Calculated properties

Experiment gives NbSiAs (P4/nmm) a resistivity of 410 μΩ cm (300 K). When NbSiAs in P4/nmm is calculated with DFT (r2SCAN) (remark: doubtful), the ab-plane electron-phonon resistivity at 300 K is 37.38 uOhm cm, the phonon-induced electrical resistivity in the c direction at 300 K is 53.66 uOhm cm, the EPC constant λ is 0.159 and the 300 K electron mean free path is 13.20 nm.